Within r²SCAN, SrCoIn4 in No. 51 (remark: metallic, and in good metals electrons carry most of the heat) is found to have a bulk over shear modulus of 1.53, a longitudinal sound speed of 3.67 km/s, a transverse sound speed of 2.17 km/s, a mean sound speed of 2.41 km/s, a Debye temperature of 250 K and a minimum lattice thermal conductivity of 0.54 W/(m K).

Within r2SCAN+rVV10, C5H5AgClN3O3 in P21212 is found to have a nearest neighbours (N–H) of 1.02 Å, a nearest neighbours (C–H) of 1.08 Å, a nearest neighbours (O–N) of 1.25 Å, a nearest neighbours (C–N) of 1.32 Å, a nearest neighbours (C–Cl) of 1.73 Å and a nearest neighbours (Ag–N) of 2.25 Å.

Within BEEF-vdW, a neutral vacancy on the vanadium sublattice (v(V)) in Ta2VRu5 in No. 55 (32-site supercell) is found to have a density of states within about 0.4 eV of the Fermi level of 0.693 states/eV per atom.

Sn3Te2S10 in No. 2 was studied in r2SCAN+rVV10, where its density equals 4.30 g/cm³ and its cohesive energy equals 3.35 eV/atom.

Within r2SCAN+SOC, Ag2CdGeTe2Se2 in No. 5 (remark: The undoped crystal's own electrons and holes change the coefficient by 10 μV/K or more up to 10¹⁹ per cm³ at 600 K and up to 10²⁰ at 900 K, and the second set's often at heavier doping and lower temperature too. Those values, of which some even have their sign reversed, hang on the gap, and on giving electrons and holes the same relaxation time. r2SCAN usually makes a gap too narrow. HSE06 gives these bands a gap of 0.67 eV) is found to have a undoped conductivity over relaxation time (best conducting, 300 K) of 0.0092 ×10¹⁸ per Ω m s, a undoped conductivity over relaxation time (best conducting, 600 K) of 0.27 ×10¹⁸ per Ω m s, a undoped conductivity over relaxation time (best conducting, 900 K) of 1.0 ×10¹⁸ per Ω m s, a undoped conductivity over relaxation time (second, 300 K) of 0.0081 ×10¹⁸ per Ω m s, a undoped conductivity over relaxation time (second, 600 K) of 0.26 ×10¹⁸ per Ω m s and a undoped conductivity over relaxation time (second, 900 K) of 0.98 ×10¹⁸ per Ω m s.

Within r²SCAN, ScNiB4 (100) in No. 55 (B-terminated, with ScNiB2 beneath) is found to have a work function of 4.80 eV.

Within HSE06, VOF2 (vanadyl difluoride) in No. 1 is found to have a computed least direct gap of 3.06 eV.

U3Ni4P4 in No. 71 was studied in r²SCAN, where its nearest neighbours (Ni–P) equals 2.19 Å, its nearest neighbours (U–Ni) equals 2.92 Å and its nearest neighbours (U–P) equals 2.94 Å.

CsRbTl2Cl8 in No. 82 was studied in r2SCAN+rVV10, where its hole mass (in the ab plane) equals 11 m_e and its hole mass (along c) equals 27 m_e.

PuBrF in P4/nmm was studied in r2SCAN+U, where its plasma frequency equals 0.59 eV, its rms Fermi velocity equals 1.55 ×10⁵ m/s, its resistivity times mean free path equals 442 ×10⁻¹⁶ Ω m², its lowest plasma frequency equals 0.04 eV, its highest plasma frequency equals 0.72 eV and its resistivity times mean free path along best axis equals 296 ×10⁻¹⁶ Ω m².

chalcopyrite CuBSe2 in I-42d (-0.5% biaxial strain in the (100) plane) was studied in PET-OMat-S (machine-learned potential), where its energy relative to the unstrained cell equals 0.377 meV/atom and its mean in-plane stress, positive in tension equals -0.701 GPa.

Within r²SCAN, amorphous Fe65B17P13Zr5 (remark: a learned potential made the glass) is found to have a density of 6.929 g/cm³ and a formation energy of -0.154 eV/atom.

RhZnGe in No. 129 was studied in r²SCAN, where its states at the Fermi level equals 0.33 per eV per atom.

Within r²SCAN, Na3CeF7 in Cm is found to have a field gradient Vzz (Ce) of 5.69 ×10²¹ V/m² and a field gradient's asymmetry (Ce) of 0.80.

Si2ON2 (disilicon dinitride oxide) in No. 36 was studied in r2SCAN shifted to the HSE06 gap, where its refractive index at 589 nm (along a) equals 1.72, its refractive index at 589 nm (along b) equals 1.78 and its refractive index at 589 nm (along c) equals 1.80. Measurements on Si2ON2 (Cmc21) find a refractive index of 1.855 (sinoite, at 589 nm, greatest principal value) and a refractive index of 1.74 (at 589 nm, least principal value).

Within SevenNet-0 (machine-learned potential), Ti3Pt12Cu in P4/mmm is found to have an elastic constant C44 of 60.36 GPa, a Poisson's ratio (Hill average) of 0.393, a longitudinal speed of sound in a polycrystal of 4.149 km/s, a transverse speed of sound in a polycrystal of 1.740 km/s and an elastic Debye temperature of 235.9 K.

VCrMnGa in F-43m was studied in r²SCAN, where its interband ε2 (0.5 eV) equals 40, its interband ε2 (0.75 eV) equals 28, its interband ε2 (1 eV) equals 23, its interband ε2 (1.25 eV) equals 32, its interband ε2 (1.5 eV) equals 28 and its interband ε2 (2 eV) equals 19.

CuO2 (copper peroxide) in No. 205 was studied in r2SCAN+U (remark: the magnetic order is undecided), where its largest atomic moment equals 0.95 μB and its magnetisation equals 0.00 T.

Within r²SCAN, CrSi2 (chromium disilicide) in No. 70 is found to have a static dielectric constant of 62.3.

Within r2SCAN+U+rVV10, K3NaMn2Cl9 in P-3m1 is found to have a mean Bader charge (K) of 0.90 e, a mean Bader charge (Na) of 0.87 e, a mean Bader charge (Mn) of 1.54 e and a mean Bader charge (Cl) of -0.74 e.

CaLaGa3O7 in No. 35 was studied in r²SCAN, where its mean electronic permittivity equals 3.46.

Within r²SCAN, Pd6In2B in No. 123 is found to have a shear modulus of 39.5 GPa, a Young's modulus of 109 GPa, a Poisson ratio of 0.38, a density of 10.6 g/cm³, a hydrostatic bulk modulus of 157 GPa and a universal anisotropy index of 1.5.

cubic Cu3TaS4(100) with a cubic ZnS(100) overlayer, lattice match 2 was studied in r2SCAN+rVV10, where its shortest distance across equals 2.26 Å.

Within GGA-PBEsol, Cd3Hg2Se5 in No. 119 (under uniaxial strain of -2% in the [100] direction) is found to have a volume of 28.2 Å³/atom.